chalcopyrite CuGaS$_2$ by DFT (r2SCAN) => mean atomic volume V$_{at}$ (T = 300 K) 18.79 A^3/atom, theoretical density at a temperature of 300 K 4.36 g/cm^3, static-lattice bulk modulus 86 GPa, bulk modulus of elasticity at 0 K 84 GPa, bulk modulus of elasticity at 300 K 82 GPa, heat capacity at constant pressure (T = 300 K) 90.8 J/(mol K); vs experiment: volume = 18.72 Å³/atom (diffraction), density = 4.35 g/cm³ (gallite, calculated from X-ray cell), bulk modulus = 96 GPa (gallite, isothermal, static compression), heat capacity = 89.2 J/(mol K) (single crystal)
KBS2O8 (space group P4/ncc) by DFT (r2SCAN) => S$_{vib}$(50 K) 18 J/(mol K), S$_{vib}$(100 K) 58 J/(mol K), S$_{vib}$(200 K) 131 J/(mol K), S$_{vib}$(298 K) 193 J/(mol K), S$_{vib}$(600 K) 343 J/(mol K), S$_{vib}$(1000 K) 479 J/(mol K)
HfTi$_2$C (space group Cmmm) by DFT (r2SCAN) => min. optical phonon freq. at Γ (imag. as negative) 148.4 cm-1, direction-averaged CLTE at 300 K 5.665 ×10⁻⁶ K⁻¹, Grüneisen constant γ at 300 K 1.051, isobaric heat capacity C$_p$ at T = 300 K 85.12 J/(mol K), 298.15 K entropy 99.12 J/(mol K)
LaNi$_3$PtAl$_6$ (space group Amm2) by PBEsol+DMFT => electronic specific heat coefficient 13.06 mJ/(mol K²)
Y$_5$RuPt$_2$ (space group Pbam) by DFT (r2SCAN) => ΔE$_{hull}$ 13 meV atom⁻¹, atomization energy per atom 5.61 eV/atom, DOS(E$_F$) 0.58 per eV per atom, γ$_{bare}$ 10.96 mJ/(mol K²), theoretical density 7.96 g/cm^3, ΔE$_f$ with SOC -0.812 eV/atom
L10 VRh by DFT-PBEsol => min. optical phonon freq. at Γ (imag. as negative) 178.3 cm-1, direction-averaged CLTE at 300 K 8.861 ×10⁻⁶ K⁻¹, Grüneisen constant γ at 300 K 2.273, isobaric heat capacity C$_p$ at T = 300 K 49.06 J/(mol K), 298.15 K entropy 64.56 J/(mol K)
Ti$_5$MnRh$_4$ (space group P4/mmm) by DFT (r2SCAN) => ΔE$_{hull}$ 19 meV atom⁻¹, atomization energy per atom 5.54 eV/atom, DOS(E$_F$) 0.48 per eV per atom, γ$_{bare}$ 11.4 mJ/(mol K²), theoretical density 8.14 g/cm^3
ordered Mg$_{0.5}$Zn$_{0.5}$S (space group P$\bar{4}$m2) by DFT (r2SCAN) => S$_{vib}$(50 K) 4.8 J/(mol K), S$_{vib}$(100 K) 16.0 J/(mol K), S$_{vib}$(200 K) 37.8 J/(mol K), S$_{vib}$(298 K) 54.6 J/(mol K), S$_{vib}$(600 K) 87.2 J/(mol K), S$_{vib}$(1000 K) 112.2 J/(mol K)
NiOsAl4B4 (space group P4/m) by PBEsol+DMFT => electronic specific heat coefficient 4.68 mJ/(mol K²)
PrNiGe (space group Pnma) by DFT (r2SCAN) => ΔE$_{hull}$ 55 meV atom⁻¹, DOS(E$_F$) 0.90 per eV per atom, γ$_{bare}$ 6.33 mJ/(mol K²), theoretical density 7.77 g/cm^3
Pd$_3$RhO$_6$ (space group Cmmm) by DFT (r2SCAN) => ΔE$_{hull}$ 101 meV atom⁻¹, atomization energy per atom 4.04 eV/atom, DOS(E$_F$) 0.29 per eV per atom, γ$_{bare}$ 6.8 mJ/(mol K²), theoretical density 7.63 g/cm^3
YMgBi$_2$ (space group P4/nmm) by r2SCAN+rVV10 => ΔE$_{hull}$ 111 meV atom⁻¹, atomization energy per atom 3.40 eV/atom, DOS(E$_F$) 0.27 per eV per atom, γ$_{bare}$ 2.60 mJ/(mol K²), theoretical density 7.98 g/cm^3, ΔE$_f$ with SOC -0.556 eV/atom
Hf$_2$Fe$_7$ (space group C2/m) by DFT (r2SCAN) => ΔE$_{hull}$ 32 meV atom⁻¹, atomization energy per atom 5.18 eV/atom, DOS(E$_F$) 0.54 per eV per atom, γ$_{bare}$ 11.43 mJ/(mol K²), theoretical density 10.07 g/cm^3, ΔE$_f$ with SOC -0.146 eV/atom
CuAg$_7$Zn$_4$ (space group P$\bar{1}$) by DFT (r2SCAN) => ΔE$_{hull}$ 42 meV atom⁻¹, atomization energy per atom 2.50 eV/atom, DOS(E$_F$) 0.25 per eV per atom, γ$_{bare}$ 7.1 mJ/(mol K²), theoretical density 9.53 g/cm^3
Ta$_2$NbCo$_9$ (space group R$\bar{3}$m) by DFT (r2SCAN) => ΔE$_{hull}$ 28 meV atom⁻¹, atomization energy per atom 5.47 eV/atom, DOS(E$_F$) 0.74 per eV per atom, γ$_{bare}$ 20.9 mJ/(mol K²), theoretical density 11.5 g/cm^3, ΔE$_f$ with SOC -0.067 eV/atom
WIr$_3$Co$_2$ (space group C2/m), -2.25% uniaxial strain along [001], other dimensions held by PBEsol+DMFT => electronic specific heat coefficient 22.002 mJ/(mol K²)